First-principles data

| formula | symmetry | system | method | remark | E_f [eV atom⁻¹] | expt. |
|---|---|---|---|---|---|---|
| YIn2Cu3O6 | No. 12 | - | SOGGA | doubtful: it includes the strain energy of another functional's geometry | -1.53 | - |
| Tl3AsO4 | P63 | - | LDA | doubtful: it includes the strain energy of another functional's geometry | -1.11 | - |
| double perovskite Ba2InSbO6 | - | - | HSE06 | - | -2.20 | - |
| Sr2AuGa5 | No. 63 | - | r²SCAN | - | -0.55 | - |
| TiMnCo2Pt2Al2 | P-4m2 | - | r²SCAN | - | -0.79 | - |
| CsCl-type PdIn | - | - | PBE0 | - | -0.72 | formation enthalpy = -122.8 kJ/mol (powder, 320 K, liquid-tin solution calorimetry) |
| SrFe2O5 | No. 6 | - | r²SCAN+U | - | -1.76 | - |
| Tm2O2(CN2) | No. 164 | - | r²SCAN | - | -2.47 | - |
| PrGdCu2O2Se2 | No. 99 | - | r²SCAN | - | -2.13 | - |
| Ca2LaTaO6 | C2/m | - | r²SCAN | - | -3.34 | - |
| Mo5CrN6 | No. 12 | - | r²SCAN | - | -0.35 | - |
| Ba6MgGa | No. 139 | - | r²SCAN | - | -0.12 | - |
| BaCaMnS3 | No. 63 | - | r²SCAN+rVV10 | - | -2.00 | - |
| TiMnS4 | P2/m | sheet, 1 layer | r²SCAN | doubtful: it includes the strain energy of another functional's geometry | -1.13 | - |
| Ru2CuSn | No. 143 | - | r²SCAN | - | 0.03 | - |
| Pb7Sn3 | No. 12 | - | BEEF-vdW | - | 0.02 | - |
| PtCr2O6 | No. 58 | - | r²SCAN+U | - | -1.57 | - |
| HfZrAg | No. 107 | - | MACE-MPA-0 (machine-learned potential) | - | -0.11 | - |
| Hf2AsSe2 | No. 166 | - | r²SCAN+D4 | - | -1.37 | - |
| Sc2SSe2 | No. 71 | - | SCAN | - | -2.00 | - |
| chalcopyrite-type ZnSnSb2 | - | - | PBE0 | - | -0.13 | - |
| Cd2HfAlPd4 | No. 123 | 1 + 1 superlattice | r²SCAN | - | -0.60 | - |
| RhF3 | Pnma | - | r²SCAN | - | -1.79 | RhF3 (R-3c): formation enthalpy = -143.6 kcal/mol (298 K) |
| In2Ti2O7 | No. 12 | - | r²SCAN | - | -2.62 | - |
| Cu2PdF8 | No. 12 | - | r²SCAN+U+rVV10 | - | -1.60 | - |
| SrAg2GaSn | No. 44 | - | HSE06 | - | -0.34 | - |
| Pt3TeO8 | No. 186 | - | r²SCAN | - | -0.60 | - |
| Fr2KAsH2F4 | No. 139 | - | HSE06 | - | -1.63 | - |
| CsGdZnPo3 | Cmcm | - | r²SCAN+rVV10 | - | -1.04 | - |
| LaYIr2B2N2 | No. 99 | - | PBEsol | - | -1.18 | - |
| La6YTe8 | No. 225 | - | r²SCAN+rVV10 | - | -1.82 | - |
| Tl2InCl3 | Cmcm | - | r²SCAN+rVV10 | - | -1.11 | - |